First-principles data

PBE run on SrAg2Sn2 [I4/mmm, no. 139] finished: volume = 26.4 Å³ per atom; vs experimental value: volume 25.58 Å³/atom (diffraction)
r2SCAN+rVV10 run on Ba2(OH)4·3H2O [Pm, no. 6] finished: volume = 10.3 Å³ per atom